[r2SCAN] CdSc4Hf(AsO4)6 (Cm, monoclinic), neutral missing O atom: vacancy-induced change in total magnetic moment = 0.00 μB
[r2SCAN+rVV10] WMo2O8 (P-3m1, trigonal), two-dimensional crystal, 1L: mean nearest-neighbor separation = 1.788 Å, vertical height h between the lowest and highest atoms = 6.982 Å, lattice parameter a = 5.685 Å
[r2SCAN with spin–orbit coupling] Sn4GeTe5 (I4, tetragonal), holes in the valence band (remark: The undoped crystal's own electrons and holes change the coefficient by 10 μV/K or more up to 10¹⁹ per cm³ at 600 K and up to 10²⁰ at 900 K, and the second set's often at heavier doping and lower temperature too. Those values hang on the gap, and on giving electrons and holes the same relaxation time. r2SCAN usually makes a gap too narrow. HSE06 gives these bands a gap of 0.35 eV): S (300 K, doping 1e+18 cm⁻³) = 374 uV/K, S (300 K, doping 1e+19 cm⁻³) = 201 uV/K, S (300 K, doping 1e+20 cm⁻³) = 98 uV/K, S (300 K, doping 1e+21 cm⁻³) = 32 uV/K
[r2SCAN+rVV10] Pnma SrHfO3(010) on Fm-3m Pt(100) (remark: this method missed its lab check): high-frequency relative permittivity ε_∞ of the film normal to the interface = 4.09
[PBEsol] NbP (R3m, rhombohedral), in the unit cell of ZrP: N(E) within ~0.2 eV of E_F = 0.944 states/eV per atom, mean magnitude of the group velocity on the Fermi surface = 3.528 10⁵ m/s, Drude plasma energy ħω_p averaged over directions = 4.538 eV, Drude ħω_p (ab-plane component) = 4.292 eV, c-axis Drude plasma frequency = 4.993 eV, orientationally averaged ρλ figure of merit = 9.151 10⁻¹⁶ Ω m²
[r2SCAN] Zr3BP (Cmcm): unscreened Drude plasma frequency ħω_p = 3.16 eV, lowest unscreened intraband plasma energy over electric-field directions = 2.51 eV, lowest volume plasmon energy E_p = 18.24 eV, solar absorptance at zero transmittance = 50 %, visible light transmittance of a 10 nm film = 25 %, hyperbolic spectral bandwidth Δ(ħω) = 0.00 eV
[r2SCAN+rVV10] SrMg2Sb2(0001) deposited on TiS2(0001): ideal work of separation = 0.85 J/m², minimum atom–atom distance between film and substrate = 2.49 Å, interface dipole = -2.32 eV
[HSE06 with spin–orbit coupling] GaTe (R3m): Seebeck coefficient S of the undoped material at 900 K = -78 uV/K
[Stillinger-Weber (force field)] Zn2Cd2S2SeTe (Aem2, orthorhombic): bulk modulus K = 67 GPa
[r2SCAN] BaNi8P4 (I4/m, tetragonal): ε″ (interband, 0.5 eV) = 67, ε″ (interband, 0.75 eV) = 44, ε″ (interband, 1 eV) = 39, ε″ (interband, 1.25 eV) = 33, ε″ (interband, 1.5 eV) = 23, ε″ (interband, 2 eV) = 13
[r2SCAN] Pd4Ga3 (R-3): ε″ (interband, 0.5 eV) = 68, ε″ (interband, 0.75 eV) = 62, ε″ (interband, 1 eV) = 50, ε″ (interband, 1.25 eV) = 38, ε″ (interband, 1.5 eV) = 29, ε″ (interband, 2 eV) = 15
[r2SCAN+rVV10] NpZrS4 (C2/m): b-axis electron effective mass = 1.7 m_e, m_e* at 8° from c = 2.3 m_e, electron effective mass m* along a direction tilted 8° from the reciprocal axis a* = 6.0 m_e
[PBEsol] calcium ferrite-type SrIn2O4, ε_biax = -2% in the (010) plane: cell volume per atom = 12.9 Å3/atom [experimental value: unstrained SrIn2O4 (Pnma): volume 13.10 Å³/atom (diffraction)]
[HSE06] Rb2HgZr3O8 (R3m, rhombohedral): computed E_g (direct) = 3.94 eV, computed energy gap including spin-orbit interaction = 3.84 eV, computed smallest same-k valence-to-conduction gap with SOC = 3.86 eV
[HSE06] CuMg2GaS4 (I-42m, tetragonal), Zn atom occupying a Ga lattice site (remark: further charges may be stable): transition level ε(-/0) measured from the VBM = 0.52 eV, transition level ε(-/0) measured down from the CBM = 2.44 eV
[r2SCAN] LiMgGe (Pmmn): cell volume per atom = 17.4 Å3/atom
[r2SCAN] FeNi4Al(100) (C2/m, monoclinic), film 7.6 angstroms in thickness: magnetization M = 0.82 μ_B/atom
[HSE06] SrInNbO5 (C2/c): computed bandgap energy = 4.18 eV
[r2SCAN] YInN2 (R3m): cell volume per atom = 15.3 Å3/atom
[PBEsol with spin–orbit coupling] La3Pt2CuIn3 (P-62m, hexagonal): λ_ep = 0.36, proportion of the total e-ph coupling strength λ carried by the three lowest-lying branches = 19 %, SC transition temperature (Tc) = 0.00 K, anisotropic T_c = 0.00 K, renormalized Sommerfeld coefficient γ_0(1 + λ_ep) = 16 mJ/(K² mol of formula units), spin-summed density of states at the Fermi energy = 0.54 per eV per atom
[r2SCAN+rVV10] K2YCoO4 (Pm, monoclinic) (remark: doubtful: the gap is so narrow that the bands may be inverted): hole effective mass m_h* harmonically averaged over directions = 5.061 m_e
[PBEsol] V3C2 (R-3c) (remark: without LO-TO splitting): highest phonon wavenumber at q = 0 (without LO–TO splitting) = 730 cm⁻¹
[r2SCAN+D3(BJ)] Cu2BrI (P4_2cm, tetragonal): cell volume per atom = 26.7 Å3/atom
[r2SCAN+rVV10] Ba4TeSe3 (Pmmm, orthorhombic), evaluated at temperature T = 600 K: median MFP of heat-carrying phonons = 14 nm, median heat-carrier speed = 1.7 km/s, median relaxation time τ of the heat carriers = 7.5 ps
[r2SCAN] BaMgCdSb2 (Pnma, orthorhombic), temperature: 300: lattice thermal conductivity along the most conductive direction at 300 K (BTE, r2SCAN) = 1.25 W/(m·K), isotopically pure average lattice thermal conductivity at 300 K (r2SCAN, BTE) = 0.86 W/(m·K), r2SCAN BTE 4ph share of heat-carrying phonon scattering at T = 300 K = 14.0 %, κ-weighted median phonon MFP (r2SCAN, BTE, 300 K) = 10.2 nm, lattice thermal conductivity κ_a at 300 K from r2SCAN BTE calculations = 0.59 W/(m·K), r2SCAN lattice thermal conductivity κ_L in the b direction at 300 K from the phonon Boltzmann equation = 1.25 W/(m·K)
[r2SCAN] γ-TiAl (P4/mmm, tetragonal): bare plasma frequency ω_pl = 4.24 eV, square root of the mean-square Fermi velocity = 3.85 ×10⁵ m/s, interconnect figure of merit ρλ = 11.1 ×10⁻¹⁶ Ω m², ω_p,min = 3.68 eV, ω_p,max = 4.50 eV, resistivity–mean free path product along the best axis = 10.2 ×10⁻¹⁶ Ω m²
[r2SCAN+rVV10] SrHfBi2 (R-3m): nearest-neighbour Hf–Bi distance = 3.00 Å, nearest-neighbour Sr–Bi distance = 3.33 Å
[r2SCAN] TaNbN2 (P-6m2, hexagonal): E_form = -1.34 eV/atom
[r2SCAN] V3Ni2N (P4_132, cubic): magnitude of e²qQ/h at the Ni site = 1.38 MHz, maximum nickel nuclear quadrupole resonance (NQR) frequency = 0.695 MHz, V_zz at the N nucleus = -0.34 ×10²¹ V/m², electric field gradient asymmetry η at the nitrogen nucleus = 0.01, magnitude of e²qQ/h at the N site = 0.167 MHz, maximum nitrogen nuclear quadrupole resonance (NQR) frequency = 0.125 MHz
[r2SCAN+rVV10] CdCN3H6I3 (Cc, monoclinic): computed direct band gap deformation potential ∂E_g,dir/∂ln V = 0.05 eV, inverse volume compressibility = 11.1 GPa
[HSE06 with spin–orbit coupling] Bi3InSe6 (R3m, rhombohedral): intrinsic σ/τ at 300 K = 0.0027 ×10¹⁸ per Ω m s, intrinsic σ/τ at 600 K = 0.12 ×10¹⁸ per Ω m s, intrinsic σ/τ at 900 K = 0.54 ×10¹⁸ per Ω m s
[rigid-ion Morse (force field)] CaGe4O9 (C2, monoclinic): softest optical mode frequency at q = 0 (negative if unstable) = 79.62 cm⁻¹